First-principles data

O8RuTi3 (space group Immm) by DFT-r2SCAN => formation enthalpy -2.75 eV/atom
CdHg4SeTe4 (space group Imm2) by optB88-vdW => formation enthalpy -0.21 eV/atom
BaK2S4Th (space group P2/m) by r2SCAN+rVV10 => formation enthalpy -2.07 eV/atom
Al5As2InNP3 (space group Pm) by PBEsol+D3(BJ) => formation enthalpy -0.40 eV/atom
Sc4TcTl3 (space group P4/mmm) by DFT-r2SCAN => formation enthalpy -0.36 eV/atom
AgGa4InSSe4Te3 (space group Cm) by SevenNet-0 (machine-learned potential) => formation enthalpy -0.46 eV/atom
In11MgSr (space group C2/m) by DFT-r2SCAN => formation enthalpy -0.13 eV/atom
Cu2Ge2Te3 (space group P-1) by r2SCAN+rVV10 => formation enthalpy -0.08 eV/atom
F9Hg2NiRb3 (space group P-3m1) by r2SCAN+U => formation enthalpy -2.34 eV/atom
Nb2P3Ta (space group Imm2) by r2SCAN+rVV10 => formation enthalpy -1.10 eV/atom
AsGe2Pb2Sb3Sr2 (space group Cm) by LAK (remark: doubtful: it includes the strain energy of another functional's geometry) => formation enthalpy -0.35 eV/atom
NaSc2BiO6 (space group R3) by TM => formation enthalpy -2.41 eV/atom
AlRuY (space group P-6m2) by RPA@r2SCAN => formation enthalpy -0.44 eV/atom
Sc6SiS5 (space group C2/m) by PET-OMAD-S (machine-learned potential) => formation enthalpy -1.84 eV/atom
Cu2Pt2Zn (space group R-3m) by r2SCAN+rVV10 => formation enthalpy -0.11 eV/atom
BeCr4S8Zn (space group F-43m) by DFT-r2SCAN => formation enthalpy -1.08 eV/atom
Cd5SSe2Te2 (space group C2/m) by DFT-PBEsol => formation enthalpy -0.38 eV/atom
GaPdSc4Zn2 (space group R-3m) by DFT-r2SCAN => formation enthalpy -0.61 eV/atom
K3Ac2InS6 (space group C2/m) by r2SCAN+rVV10 => formation enthalpy -1.79 eV/atom
Al2HfN6Ti7 (space group P3m1) by DFT-HSE06 => formation enthalpy -1.54 eV/atom
Cr2RuSb6 (space group P21/c) by r2SCAN+rVV10 => formation enthalpy -0.14 eV/atom
Fr2GdI6K (space group Fm-3m) by r2SCAN+rVV10 => formation enthalpy -1.68 eV/atom
BrGa2ILa2 (space group P3m1) by r2SCAN+rVV10 => formation enthalpy -1.41 eV/atom
Rb2MoSe3 (space group C2/m) by r2SCAN+rVV10 => formation enthalpy -1.00 eV/atom
Zr2TaAl (space group Pmmm) by DFT-r2SCAN => formation enthalpy -0.19 eV/atom
Ag5Cu2Au (space group Amm2) by DFT-r2SCAN => formation enthalpy 0.04 eV/atom
BaLuPd2Ga2 (space group P-3m1) by DFT-PBEsol => formation enthalpy -0.76 eV/atom
CsNpSe3Tl (space group P21/m) by r2SCAN+rVV10 => formation enthalpy -1.35 eV/atom
beta-Nb2N (space group P-31m) by DFT-r2SCAN => formation enthalpy -1.05 eV/atom [measured: formation enthalpy -255.6 kJ/mol (298.15 K, combustion bomb calorimetry)]
LiNPaSe (space group R-3m) by DFT-r2SCAN => formation enthalpy -1.76 eV/atom
ordered ScTe0.75Se0.25 (space group Cmmm), Imma configuration, 42% heteroatomic pairs by DFT (LDA) (remark: doubtful: it includes the strain energy of another functional's geometry) => formation enthalpy -1.31 eV/atom
AsBeNa (space group P63/mmc) by DFT-r2SCAN => formation enthalpy -0.53 eV/atom